First-principles data

MnAlZrO5 [P21/c] was studied in r2SCAN+U, where its volume equals 10 Å³/atom.
TlPu2Br6 [P-31m] was studied in r2SCAN+U, where its volume equals 40 Å³/atom.
NbAu2 [Immm] was studied in SCAN, where its volume equals 17 Å³/atom. In the lab, NbAu2 (P6/mmm) shows a volume of 16.69 Å³/atom (diffraction).
Within AM05, AgSn5 [Cmmm] is found to have a volume of 25 Å³/atom.
In2Al4P5Sb [P3m1] was studied in r2SCAN, where its volume equals 24 Å³/atom.
TiNb5Sb2 [P-4m2] was studied in r2SCAN, where its volume equals 18 Å³/atom.
Within MACE-MPA-0+D3(BJ) (machine-learned potential), SnGe [P3m1] is found to have a volume of 28 Å³/atom.
BaMnO(BO3) [Pnma] was studied in r2SCAN+U, where its volume equals 13 Å³/atom.
Within r2SCAN, UNi2SiC [Cmcm] is found to have a volume of 13 Å³/atom.
Ca2Pd12P7 [P-3] was studied in r2SCAN, where its volume equals 16 Å³/atom.
Within r2SCAN, LiBe2BS4 [I-4] is found to have a volume of 14 Å³/atom.
Within PBEsol, MgNa2SiSe4 [I-42m] is found to have a volume of 27 Å³/atom.
Within r2SCAN+rVV10, LaHICl [P63mc] is found to have a volume of 26 Å³/atom.
KVO3 [Pbcm] was studied in r2SCAN+rVV10, where its volume equals 15 Å³/atom. In the lab, it shows a volume of 15.87 Å³/atom (diffraction).
Within HSEsol, L12 FePd3 is found to have a volume of 14 Å³/atom.
Sr2Ca2SbBiO [I4mm] (ε_[001] = +1%, uniaxial) was studied in MS-PBEl, where its volume equals 29 Å³/atom.
Within vdW-DF3-opt2, CaN2 [R-3m] is found to have a volume of 15 Å³/atom.
NaZnFeO3 [Cc] was studied in r2SCAN, where its volume equals 13 Å³/atom.
Within HSE06, BeAs2 [C2/c] (at 8 GPa) is found to have a volume of 17 Å³/atom.
Within PBEsol, Ca4Nb4Sn3Ge [Amm2] is found to have a volume of 23 Å³/atom.
SrSi2-type BaSi2 (ε_[001] = +1.5%, uniaxial) was studied in PBEsol, where its volume equals 25 Å³/atom. In experiments on unstrained BaSi2 (P-3m1), the volume is 25.20 Å³/atom (diffraction).
CsTl2V3F12 [R-3m] was studied in r2SCAN+U, where its volume equals 17 Å³/atom.
Within SCAN, ZrGeO4 [Cmmm] is found to have a volume of 11 Å³/atom. In the lab, ZrGeO4 (I41/a) shows a volume of 10.41 Å³/atom (diffraction).
AgCu2Bi4 [R-3m] (at 1.5 GPa) was studied in MACE-MPA-0 (machine-learned potential), where its volume equals 24 Å³/atom.